Simulation summary

NaCuIn₂Te₄ (space group I4̄), temperature: 300 | DFT-r2SCAN | lattice thermal conductivity along the most conductive direction at 300 K (BTE, r2SCAN) 1.69 W/(m·K) | average lattice thermal conductivity κ_L at 300 K without isotope scattering (Boltzmann transport equation, r2SCAN) 1.64 W/(m·K) | r2SCAN BTE 4ph share of heat-carrying phonon scattering at T = 300 K 22.6 % | thermal-conductivity-weighted median phonon mean free path at 300 K from r2SCAN BTE calculations 33.1 nm | r2SCAN phonon thermal conductivity in the a direction at 300 K from Boltzmann transport theory 1.69 W/(m·K) | κ_lat,b (300 K, BTE, r2SCAN) 1.69 W/(m·K)
chalcopyrite CdSiAs₂ (space group I4̄2d) | r2SCAN+rVV10 | lattice thermal conductivity along the most conductive direction at 300 K (BTE, r2SCAN) 7.86 W/(m·K)
Ca4TeSe3 (space group R3m), temperature: 300 | DFT-r2SCAN | lattice thermal conductivity along the most conductive direction at 300 K (BTE, r2SCAN) 3.68 W/(m·K) | average lattice thermal conductivity κ_L at 300 K without isotope scattering (Boltzmann transport equation, r2SCAN) 3.08 W/(m·K) | r2SCAN BTE 4ph share of heat-carrying phonon scattering at T = 300 K 13.3 % | thermal-conductivity-weighted median phonon mean free path at 300 K from r2SCAN BTE calculations 16.2 nm | r2SCAN phonon thermal conductivity in the a direction at 300 K from Boltzmann transport theory 3.68 W/(m·K) | κ_lat,b (300 K, BTE, r2SCAN) 3.68 W/(m·K)
MgIn₁₀O₁₆ (space group R3m) | DFT-r2SCAN | lattice thermal conductivity along the most conductive direction at 300 K (BTE, r2SCAN) 7.93 W/(m·K)
Li₂PdO₂ (space group Immm) | r2SCAN+rVV10 | lattice thermal conductivity along the most conductive direction at 300 K (BTE, r2SCAN) 40.34 W/(m·K)
wurtzite AlSb (space group P63mc), temperature: 300 | r2SCAN+rVV10 | lattice thermal conductivity along the most conductive direction at 300 K (BTE, r2SCAN) 46.12 W/(m·K) | average lattice thermal conductivity κ_L at 300 K without isotope scattering (Boltzmann transport equation, r2SCAN) 47.07 W/(m·K) | r2SCAN BTE 4ph share of heat-carrying phonon scattering at T = 300 K 22.3 % | thermal-conductivity-weighted median phonon mean free path at 300 K from r2SCAN BTE calculations 269.1 nm | r2SCAN phonon thermal conductivity in the a direction at 300 K from Boltzmann transport theory 46.12 W/(m·K) | κ_lat,b (300 K, BTE, r2SCAN) 46.12 W/(m·K) [experiment: AlSb (zincblende, F-43m): thermal conductivity 0.56 W/(cm K) (300 K)]
ZnAs (space group Pbca), temperature: 300 | DFT-r2SCAN | lattice thermal conductivity along the most conductive direction at 300 K (BTE, r2SCAN) 3.62 W/(m·K) | average lattice thermal conductivity κ_L at 300 K without isotope scattering (Boltzmann transport equation, r2SCAN) 3.38 W/(m·K) | r2SCAN BTE 4ph share of heat-carrying phonon scattering at T = 300 K 8.4 % | thermal-conductivity-weighted median phonon mean free path at 300 K from r2SCAN BTE calculations 93.7 nm | r2SCAN phonon thermal conductivity in the a direction at 300 K from Boltzmann transport theory 2.88 W/(m·K) | κ_lat,b (300 K, BTE, r2SCAN) 3.62 W/(m·K) [experiment: thermal conductivity 2 W/(m K) (295 K, total conductivity measured at 2-400 K)]
MgGa₂GeN₄ (space group I4̄2m), temperature: 300 | DFT-r2SCAN | lattice thermal conductivity along the most conductive direction at 300 K (BTE, r2SCAN) 89.52 W/(m·K) | average lattice thermal conductivity κ_L at 300 K without isotope scattering (Boltzmann transport equation, r2SCAN) 97.15 W/(m·K) | r2SCAN BTE 4ph share of heat-carrying phonon scattering at T = 300 K 2.3 % | thermal-conductivity-weighted median phonon mean free path at 300 K from r2SCAN BTE calculations 315.6 nm | r2SCAN phonon thermal conductivity in the a direction at 300 K from Boltzmann transport theory 89.18 W/(m·K) | κ_lat,b (300 K, BTE, r2SCAN) 89.18 W/(m·K)
HfZr₃O₈ (space group I4̄2m) | DFT-r2SCAN | lattice thermal conductivity along the most conductive direction at 300 K (BTE, r2SCAN) 3.79 W/(m·K)
In₂WN₄ (space group Fd3̄m), temperature: 300, grain: 20 | r2SCAN+rVV10 | lattice thermal conductivity along the most conductive direction at 300 K (BTE, r2SCAN) 22.08 W/(m·K) | average lattice thermal conductivity κ_L at 300 K without isotope scattering (Boltzmann transport equation, r2SCAN) 22.22 W/(m·K) | r2SCAN BTE 4ph share of heat-carrying phonon scattering at T = 300 K 6.5 % | thermal-conductivity-weighted median phonon mean free path at 300 K from r2SCAN BTE calculations 152.8 nm | r2SCAN phonon thermal conductivity in the a direction at 300 K from Boltzmann transport theory 22.08 W/(m·K) | κ_lat,b (300 K, BTE, r2SCAN) 22.08 W/(m·K)
Ba₃TeO₆ (space group P2₁/c), temperature: 300 | DFT-r2SCAN | lattice thermal conductivity along the most conductive direction at 300 K (BTE, r2SCAN) 0.75 W/(m·K) | average lattice thermal conductivity κ_L at 300 K without isotope scattering (Boltzmann transport equation, r2SCAN) 0.67 W/(m·K) | r2SCAN BTE 4ph share of heat-carrying phonon scattering at T = 300 K 21.0 % | thermal-conductivity-weighted median phonon mean free path at 300 K from r2SCAN BTE calculations 1.0 nm | r2SCAN phonon thermal conductivity in the a direction at 300 K from Boltzmann transport theory 0.65 W/(m·K) | κ_lat,b (300 K, BTE, r2SCAN) 0.75 W/(m·K)
defect chalcopyrite CdGa₂Se₄ (space group I4̄) | r2SCAN+rVV10 | lattice thermal conductivity along the most conductive direction at 300 K (BTE, r2SCAN) 5.33 W/(m·K)